Calculated properties

compound & space group & case & method & remark & result & lab value \\
\hline
NaCuIrBr$_6$ (sodium copper iridium bromide) & P$\bar{3}$1c & - & r2SCAN+rVV10 & - & local magnetic moment on Cu 0.43 μB; local magnetic moment on Ir 0.13 μB; local magnetic moment on Br 0.05 μB & - \\
perovskite RbMnF3 & Pm-3m & - & r2SCAN & not the ground state; doubtful: it includes the strain energy of another functional's geometry & formation energy per atom -3.03 eV/atom & - \\
RbAgPtF$_6$ (rubidium silver platinum fluoride) & P312 & neutral native Ag interstitial (Ag$_\text{i}$), 27 atoms per supercell & HSE06 & - & calculated widest gap in the density of states around E$_F$ 2.967 eV; calculated energy gap between occupied and unoccupied states 0.000 eV & - \\
double perovskite Ba2MnWO6 & Fm-3m & (100) surface, ending in half a plane of Ba over O & r2SCAN+U & - & mean of the two principal surface stresses (tension positive) 2.1 N/m & - \\
SrFeRuAs2 & I-4m2, tetragonal & - & r2SCAN + spin-orbit coupling & - & magnetocrystalline anisotropy constant 0.36 MJ/m³; MAE 0.22 meV per magnetic atom & - \\
ordered GaP$_{0.5}$Sb$_{0.5}$ & R3m & -1.2% (0001) biaxial strain & revPBE0+SOC & - & calculated band-gap energy 0.72 eV & - \\
Mg$_4$PdZn$_3$ intermetallic & P4/mmm & - & r2SCAN & - & ħω_p (intraband, unscreened) 7.26 eV; minimum Drude plasma frequency over polarization directions 6.66 eV; position of the lowest plasmon resonance 12.34 eV; plasmonic quality factor −ε$_1$/ε$_2$ at 633 nm 1.9; solar absorptance of an opaque sample 16 %; visible light transmittance of a 10 nm film 23 % & - \\
Ca$_3$CoRhO$_6$ (calcium cobalt rhodium oxide) & P$\bar{1}$ & - & r2SCAN+U & - & conduction-band density-of-states effective mass 10 m_e; conduction band effective density of states N$_c$ at 300 K 8.5e+20 cm^-3; gap to the next-higher conduction band in the same spin channel 0.00 eV; valence-band hole effective mass 7.2 m_e; hole density-of-states effective mass 5.1 m_e; N$_V$ (300 K) 2.9e+20 cm^-3 & - \\
NbTeO$_5$ & P1 & - & r2SCAN & - & formation energy per atom -1.89 eV/atom & - \\
LaSbS$_3$ & P2$_1$/c & - & r2SCAN+rVV10 & - & hole density-of-states effective mass 0.78 m_e; N$_V$ (300 K) 1.7e+19 cm^-3; energy separation between the two highest valence bands 0.43 eV & - \\
V$_2$Te$_9$ (vanadium telluride) & C2/c & - & r2SCAN+rVV10 & may be too low, without LO-TO splitting & highest lattice vibrational frequency 260 cm^-1 & - \\
Cu2RhF6 & Pnnm & at 300 K & r2SCAN & - & lattice thermal conductivity κ$_L$ of an individual 100 nm crystallite along the a axis 1.2 W m-1 K-1; κ$_L$ along b in a single 100 nm grain 2.1 W m-1 K-1; intragranular κ$_{lat}$ along the c axis (grain size 100 nm) 2.5 W m-1 K-1 & - \\
Li$_4$FeZrO$_6$ (lithium iron zirconium oxide) & C2 & - & r2SCAN+U & - & E$_{hull}$ 39 meV per atom; crystallographic density D$_x$ 3.98 g/cm³ & - \\
C$_8$H$_{18}$N$_2$NiP$_2$S$_2$ & P2$_1$/c & - & r2SCAN+rVV10 & - & distance between the nearest hydrogen and carbon atoms 1.09 angstrom; distance between the nearest nitrogen and carbon atoms 1.18 angstrom; distance between the nearest carbon and sulfur atoms 1.62 angstrom; distance between the nearest carbon and phosphorus atoms 1.81 angstrom; distance between the nearest nitrogen and nickel atoms 1.81 angstrom & - \\
C$_{14}$H$_{10}$HgN$_6$S$_2$ & C2/c & - & r2SCAN+rVV10 & - & vibrational contribution to the free energy at 50 K 184 meV per atom; vibrational contribution to the free energy at 100 K 182 meV per atom; vibrational contribution to the free energy at 200 K 173 meV per atom; vibrational contribution to the free energy at 298 K 161 meV per atom; vibrational contribution to the free energy at 600 K 101 meV per atom; vibrational contribution to the free energy at 1000 K -17 meV per atom & - \\
CaMgGa$_2$Al$_2$ intermetallic & P$\bar{3}$m1 & - & r2SCAN & - & Al-site V$_{zz}$ 1.78 ×10²¹ V/m²; η$_Q$(Al) 0.00; unsigned quadrupole coupling constant (QCC) of Al 6.31 MHz; highest ν$_{NQR}$(Al) 1.89 MHz & - \\
Nd$_3$NiAlS$_7$ (neodymium nickel aluminum sulfide) & P6$_3$ & - & r2SCAN & - & modulus of elasticity in shear 32.7 GPa; E 83.9 GPa; ν 0.28; crystallographic density D$_x$ 4.71 g/cm³; hydrostatic bulk modulus 64.1 GPa; universal anisotropy index A^U 0.37 & - \\
TbMnSi & P4/nmm & - & r2SCAN & 4f moments left out & total magnetic moment per atom 0.00 μ_B/atom & - \\
Ti$_2$GaC (titanium gallium carbide) & R3m & (11$\bar{2}$0) surface, 4.6 Å thin film & PBEsol & - & E$_{surf}$ 2.56 J m⁻² & - \\
L10 CoPt & P4/mmm & - & LDA & - & average volume per atom 12.6 Å3/atom & volume 13.34 Å³/atom (diffraction) \\
NiCrTeO$_6$ & P$\bar{3}$1c & - & r2SCAN+U & - & relative change in magnetic moment per unit volumetric strain, (dM/M)/(dV/V) 0.20; hydrostatic bulk modulus 148 GPa & - \\
La$_2$Pd$_2$SiAs & P$\bar{6}$m2 & - & r2SCAN & - & formation energy per atom -1.18 eV/atom & - \\
CsK$_2$InCl$_6$ (cesium potassium indium chloride) & R3 & - & r2SCAN+rVV10 shifted to the HSE06 gap & - & n(0) 1.61; ε$_{inf}$ 2.58; refractive index at 589 nm 1.63; Δn (long-wavelength limit) 0.005; Δn at 589 nm 0.005; Abbe number 41 & - \\
EuOs$_2$P$_2$ (europium osmium phosphide) & I4/mmm & - & r2SCAN & - & formation energy per atom -0.79 eV/atom & - \\